Simulation summary

Crystal	Space group	System	Method	Remark	Result	lab value
Ga₂Al₂As₂O₉	Pbam, no. 55	fluorine-on-oxygen substitution (F_O), Wyckoff position 2c at (0, 0.5, 0)	r²SCAN with HSE06 band edges	-	trap level Et − Ev (+/−) 3.76 eV; trap depth Ec − Et (+/−) 1.24 eV	-
NiRh₂Pt₆	C2/m, no. 12	-	r2SCAN meta-GGA	-	density of states at the Fermi energy including spin-orbit interaction 1.20 per eV per atom; cohesive energy including spin-orbit coupling 5.15 eV/atom	-
KBiS₂	R-3m, no. 166	-	r2SCAN meta-GGA	-	net magnetic moment μ 0.0 μB per atom	-
BaPdS₂	Cmcm, no. 63	-	r²SCAN+rVV10	-	electric field gradient (EFG) Vzz at barium nuclei -11.8 ×10²¹ V/m²; EFG asymmetry parameter η at the Ba site 0.71; abs(CQ) for Ba 67.5 MHz; highest ν_NQR(Ba) 36.5 MHz; electric field gradient (EFG) Vzz at sulfur nuclei -12.7 ×10²¹ V/m²; EFG asymmetry parameter η at the S site 0.18	-
hexagonal diamond Si	-	600 K	r2SCAN meta-GGA	-	phonon thermal conductivity 53 W/m-K; phonon thermal conductivity of the isotopically pure crystal 54 W/m-K; polycrystalline lattice thermal conductivity (100 nm grain size) 24 W/m-K; phonon thermal diffusivity 27 mm²/s; CV 1.93 MJ/(m³ K); anharmonic phonon line width in % of frequency (heat-capacity-weighted average) 0.74	-
PdScTe3	P-31c	-	r²SCAN+rVV10	-	mass density 6.47 g/cm^3; formation energy ΔEcp relative to the most competing phases 140 meV atom⁻¹; cohesive energy (E_coh) 3.99 eV/atom; density of states at the Fermi level 0.56 per eV per atom	-
VMnCoGa	P-43m, no. 215	-	r2SCAN meta-GGA	-	net magnetic moment μ 0.0 μB per atom	VMnCoGa (alloy, Fm-3m): saturation moment per atom 0.0925 μB (5 K, magnetization)
CuBr₃	P-1, no. 2	-	r²SCAN+rVV10	-	cell volume per atom 27 A^3/atom	-
V₂MoRh₃	P4/mmm, no. 123	-	r2SCAN meta-GGA	-	net magnetic moment μ 0.0 μB per atom	-
SrB₂O₄	Pbca, no. 61	-	G0W0 with spin-orbit coupling	-	calculated bandgap 8.2 eV	-
Co₃Al₂Si₃O₁₂	Ia-3d, no. 230	-	r²SCAN+U (on a learned potential's structures, which DFT didn't relax again where its forces were small, with any size correction from that potential's own relaxations)	-	interstitial Cu migration barrier along the lowest-energy path 1.233 eV	-
KV₂AsO₈	C2/m, no. 12	-	r2SCAN meta-GGA	-	abs(CQ) for V 2.72 MHz; highest ν_NQR(V) 0.554 MHz; electric field gradient (EFG) Vzz at arsenic nuclei -1.78 ×10²¹ V/m²; EFG asymmetry parameter η at the As site 0.94; abs(CQ) for As 13.4 MHz; highest ν_NQR(As) 7.62 MHz	-
Sr₅Al₉	R-3m, no. 166	-	r2SCAN meta-GGA	-	maximum ρλ over the transport axes 93.0 ×10⁻¹⁶ Ω m²	-
CaFe2O4-type NaTi₂O₄	-	-	r2SCAN meta-GGA	-	mass density 4.16 g/cm^3; formation energy ΔEcp relative to the most competing phases -22 meV atom⁻¹; cohesive energy (E_coh) 6.14 eV/atom; density of states at the Fermi level 0.28 per eV per atom	-
Ba₃Tb₂IrO₉	P-3m1, no. 164	-	r²SCAN shifted to the HSE06 gap	4f levels left out	calculated absorption threshold measured from the band-gap energy 0.25 eV; energy at which direct absorption first reaches 10 per micrometre 2.27 eV; 589 nm absorption coefficient due to k-conserving transitions 0.28 per μm; theoretical maximum power conversion efficiency of a 0.5 μm thick solar cell from direct absorption 17.4 %	-
Ca₂FeIrO₆ double perovskite	-	-	r²SCAN+U	-	E_hull 3 meV atom⁻¹; mass density 6.20 g/cm^3; ΔHf (incl. SOC) -2.175 eV/atom	-
RbYbInTe₃	Cmcm, no. 63	-	r²SCAN+rVV10	-	total spin moment (SOC included) 0.09 μB per formula unit	-
AgAl₂AsTe₂	I-4m2, no. 119	-	r2SCAN meta-GGA	-	frequency of the lowest Γ-point optical mode (negative values denote imaginary frequencies) 37.64 1/cm; directionally averaged lattice thermal conductivity κL at 300 K 3.008 W/m-K; phonon thermal conductivity κph in the plane normal to c at 300 K 3.808 W/m-K; direction-averaged lattice contribution to the thermal conductivity at 300 K with every element isotopically pure 3.030 W/m-K	-
SiGeS4	I41/a	-	rev-vdW-DF2	-	cell volume per atom 22 A^3/atom	-
HT-TiPtGe	Pnma, no. 62	hole carriers	r²SCAN + spin-orbit coupling	The undoped crystal's own electrons and holes change the coefficient by 10 μV/K or more up to 10²⁰ per cm³ at 300 K, up to 10²¹ at 600 K and up to 10²¹ at 900 K, and the second set's often at heavier doping and lower temperature too. Those values hang on the overlap, and on giving electrons and holes the same relaxation time. HSE06 gives these bands no gap	maximum PF/τ at 300 K 16 ×10¹⁰ W/(m K² s); maximum PF/τ at 600 K 17 ×10¹⁰ W/(m K² s); maximum PF/τ at 900 K 11 ×10¹⁰ W/(m K² s)	-
NaSmCoWO₆	P2₁, no. 4	-	r²SCAN+U	-	5d orbital population per Sm atom (occupied states) 1.2; DOS-weighted average of E − E_VBM over occupied Sm 5d states -3.44 eV; 3d orbital population per Co atom (occupied states) 7.1; DOS-weighted average of E − E_VBM over occupied Co 3d states -2.52 eV; 5d orbital population per W atom (occupied states) 3.0; DOS-weighted average of E − E_VBM over occupied W 5d states -4.95 eV	-
HgZn₃Se₄	Pmn2₁, no. 31	arsenic-on-selenium substitution (As_Se)	r²SCAN+rVV10, against HSE06's band edges	-	acceptor ionization energy 0.39 eV; deepest defect energy level (above the VBM or below the CBM, whichever is closer) 0.39 eV	-
Pca21 CoAsS(120) on I-42d CuInSe2(101)	-	-	r²SCAN+rVV10	-	interfacial work of separation 0.859 J m-2; minimum distance across the interface d_min 2.37 angstrom; interface dipole barrier -0.0748 eV	-
SrLaGa₃O₇	Cmm2, no. 35	hole carriers	HSE06 + spin-orbit coupling	-	maximum PF/τ at 300 K 6.9 ×10¹⁰ W/(m K² s); maximum PF/τ at 600 K 11 ×10¹⁰ W/(m K² s)	-
HfZrO4	Pc	Al on Zr's site next to a vacancy of O, an ordered alloy	PBE0	-	complex binding energy (Al_Zr× + V_O•• ⇌ (Al_Zr-V_O)••, positive means attraction) 0.83 eV; complex binding energy (Al_Zr′ + V_O•• ⇌ (Al_Zr-V_O)•, positive means attraction) 1.15 eV; complex binding energy (Al_Zr′ + V_O• ⇌ (Al_Zr-V_O)×, positive means attraction) 0.78 eV; complex binding energy (Al_Zr′ + V_O× ⇌ (Al_Zr-V_O)′, positive means attraction) 0.28 eV; complex binding energy (Al_Zr′ + V_O′′ ⇌ (Al_Zr-V_O)′′′, positive means attraction) -0.43 eV	-
Ca(100) with a NbIr(110) overlayer, lattice match 3	-	-	r²SCAN+rVV10	-	interfacial work of separation 2.19 J m-2; minimum distance across the interface d_min 2.73 angstrom; work function difference (film minus the substrate) 1.74 eV	-
Mg₂V₄O₉	C2/c, no. 15	-	r²SCAN+U	-	3d orbital population per V atom (occupied states) 3.0; V 3d-band center vs. EF (occupied states) -3.47 eV; 2p orbital population per O atom (occupied states) 5.1; O 2p-band center vs. EF (occupied states) -4.66 eV	-
a-In₂O₃–SiO₂–Ga₂O₃–SnO₂ (29.9 mol% In₂O₃, 35 mol% SiO₂, 16.1 mol% Ga₂O₃, 19 mol% SnO₂)	-	-	r²SCAN+rVV10	a learned potential made the glass; this method failed its lab check; its conductivities tend to be low	Allen-Feldman thermal conductivity at 600 K 0.746 W/m-K	-
chalcopyrite AgInS₂	I-42d, no. 122	lutetium-on-silver substitution (Lu_Ag), Lu doping level: 25%	DFT-LDA	doubtful	total spin magnetic moment of the cell 0.000 μB	-
KGa₂Cl₇	Pna2₁, no. 33	-	r²SCAN+rVV10	-	CBM effective mass 0.64 m_0	-
Ag2Sn	C2/m	119Sn Mössbauer spectrum	r2SCAN meta-GGA	-	isomeric shift of Sn referred to CaSnO₃ or SnO₂ 2.34 mm/s; Mössbauer quadrupole splitting of tin -0.53 mm/s; electric field gradient (EFG) Vzz at tin nuclei 5.77 ×10²¹ V/m²; EFG asymmetry parameter η at the Sn site 0.83	-
CdMn₇O₁₂	Im-3, no. 204	-	r2SCAN meta-GGA	-	ΔHf -2.0 eV/atom	-